First-principles data

compound, space group, case, method, remark, result, expt.
scandium indium aluminum nitride (ScInAlN3), #156, -, WC, doubtful, m_h* (harmonic average over directions) 0.686 m_0, -
FeNbTe3, P21/m, -, r²SCAN+rVV10, -, magnetic moment 0.00 Bohr magnetons per atom, -
BCo3LaSi, #191, -, r²SCAN, -, cell volume per atom 12.7 A^3/atom, -
Cl2CsN2O6, #2, -, r²SCAN, -, magnetic moment 0.09 Bohr magnetons per atom, -
C3HfN3Ti5, #99, -, TM, -, electronic DOS in a window of about ±0.4 eV centered on the Fermi energy 0.321 states/eV per atom, -
wurtzite CuI, P63mc, -, r²SCAN+rVV10, -, ratio of bulk to shear moduli (K/G) 3.04; v_l 3.39 km s⁻¹; shear wave velocity 1.62 km s⁻¹; Debye sound velocity v_D 1.82 km s⁻¹; Debye temperature θ_D 181 K; κ_min 0.41 W/mK, "CuI (F-43m): Debye temperature = 180 K; CuI (zincblende, F-43m): longitudinal speed of sound = 2.797 km/s (single crystal, 300 K, Hill average of single-crystal constants, ultrasonic pulse)"
AgBS2, #161, -, r²SCAN, -, heat capacity per unit mass at constant volume and 298 K 0.432 J/g·K, -
NiRh, C2, -, r²SCAN, -, average partial charge on nickel by Bader partitioning 0.17 e; average partial charge on rhodium by Bader partitioning -0.17 e, -
tetragonal MgF2(100) grown on cubic HfN(100), -, -, r²SCAN+rVV10, this method missed its lab check, static dielectric constant κ of the film's parent bulk crystal perpendicular to the interface 5.29; bulk electronic dielectric constant of the film material normal to the interface 1.96, -
intermetallic Hf4MnFe3, #123, at 8 GPa, PBEsol, -, magnetic moment 0.00 Bohr magnetons per atom, -
Pb2SSe2Zn, #107, -, HSE06, doubtful: it includes the strain energy of another functional's geometry, heat of formation -0.52 eV per atom, -
intermetallic Ti2Mo4CoAl, #166, (11-20) surface plane, r²SCAN, -, surface energy 2.48 J/m2, -
O6RhSbSn, #102, n-type conduction, HSE06 with spin–orbit coupling, -, "S (300 K, doping 1e+18 cm⁻³) -353 uV/K; S (300 K, doping 1e+19 cm⁻³) -169 uV/K; S (300 K, doping 1e+20 cm⁻³) -64 uV/K; S (300 K, doping 1e+21 cm⁻³) -39 uV/K", -
C18H10F12I2N2, #2, -, r²SCAN+rVV10 shifted to the HSE06 gap, -, lowest photon energy with direct absorption coefficient α_dir ≥ 1 μm⁻¹ 3.52 eV; calculated offset of the absorption onset above the band gap 0.00 eV; lowest photon energy with direct absorption coefficient α_dir ≥ 10 μm⁻¹ 3.52 eV; direct absorption coefficient at 589 nm 0.00 per μm; limiting efficiency of a 0.5-micrometre-thick solar cell based on the direct absorption spectrum 1.1 %, -
yttrium nickel selenide (Y5NiSe4), #87, +2.4% biaxial strain in the (001) plane, MACE-MPA-0 (machine-learned potential), -, strain-induced change in total energy 11.58 meV/atom; average in-plane stress (tensile positive) 2.942 GPa, -
CaH2P2O7, C2/c, -, r²SCAN, -, average Bader volume per Ca atom 12.2 Å^3; average Bader volume per H atom 1.3 Å^3; average Bader volume per P atom 2.9 Å^3; average Bader volume per O atom 17.5 Å^3, -
KLaS2, R-3m, La on K's site, r²SCAN+rVV10 with HSE06 band edges, further charges may be stable, unpaired-spin count for q = +2 0.00; unpaired-spin count for q = +1 1, -
CN3Y8, #166, -, r²SCAN+rVV10, -, elastic stiffness constant C11 184 GPa; elastic stiffness constant C12 47.3 GPa; elastic stiffness constant C13 26.7 GPa; elastic stiffness constant C33 145 GPa; elastic stiffness constant C44 7.6 GPa; elastic stiffness constant C14 12.5 GPa, -
CoGa2, Cmcm, -, r²SCAN, -, Drude plasma frequency 3.51 eV; √⟨v_F²⟩ 5.04 ×10⁵ m/s; ρ·λ 20.6 ×10⁻¹⁶ Ω m²; minimum plasma frequency 1.93 eV; maximum Drude plasma frequency 5.41 eV; ρλ along the most favorable axis 8.63 ×10⁻¹⁶ Ω m², -
intermetallic YMnNi4, #216, -, r²SCAN, -, cell volume per atom 13.6 A^3/atom, -
copper scandium oxide (Cu6ScO8), #225, -, HSE06, -, calculated band gap 0.00 eV, -
Cr3I7Se, #156, -, r²SCAN+U+rVV10, -, distance to the convex hull 28 meV/atom; mass per unit volume 5.38 g/cm^3; DFT+SOC formation energy -0.547 eV per atom, -
Al2SeS2, C2/m, -, r²SCAN+rVV10, -, hole density-of-states effective mass 1.9 m_0; hole effective density of states (Nv) at 300 K 6.3e+19 cm^-3; E(VB) − E(VB−1) 0.40 eV, -
intermetallic Sc4Rh5Ga, #123, -, r²SCAN, -, average partial charge on scandium by Bader partitioning 1.57 e; average partial charge on rhodium by Bader partitioning -1.35 e; average partial charge on gallium by Bader partitioning 0.47 e, -
PdHfF6, R-3, "(0001) surface, ending in half a plane of Pd over 3 F, from the bulk band edges", HSE06, -, E_vac − E_VBM 9.45 eV, -
barium yttrium fluoride (BaY2F8), #12, hole carriers, HSE06 with spin–orbit coupling, "The holes are so heavy that they may hop rather than move in bands, which the calculation assumes", "S (600 K, doping 1e+18 cm⁻³) 819 uV/K; S (600 K, doping 1e+19 cm⁻³) 621 uV/K; S (600 K, doping 1e+20 cm⁻³) 423 uV/K; S (600 K, doping 1e+21 cm⁻³) 224 uV/K", -
calcium lead titanium oxide (CaPbTi2O6), #38, -, r²SCAN, doubtful: two programs disagree under PBEsol, mean linear expansion coefficient α at 300 K 4.066 10⁻⁶/K; Gruneisen gamma at 300 K 0.269, -
intermetallic Sr2Pt4ZnSn3, #115, -, r²SCAN, -, average Bader volume per Sr atom 19.0 Å^3; average Bader volume per Pt atom 27.2 Å^3; average Bader volume per Zn atom 15.6 Å^3; average Bader volume per Sn atom 20.8 Å^3, -
lithium magnesium silicide (Li4MgSi), #191, -, r²SCAN, -, shear modulus 34 GPa; Young's modulus 76 GPa, -
LaN2OTa, #69, -, r²SCANh, -, calculated E_g^dir 1.65 eV; calculated band-gap energy (incl. SOC) 1.60 eV; mass per unit volume 9.25 g/cm^3; decomposition energy ΔE_d (compound minus competing phases) 52 meV/atom, "LaN2OTa (alloy, Imma): band gap = 2.0 eV (optical measurement); LaN2OTa (monoclinic perovskite, C2/m): band gap = 1.95 eV (powder, UV-vis diffuse reflectance)"
intermetallic Ti2MnAg, #123, -, r²SCAN, -, cell volume per atom 15.1 A^3/atom, -
intermetallic Mg6Pt, #63, -, r²SCAN, -, density of electronic states at ε_F 0.36 per eV per atom, -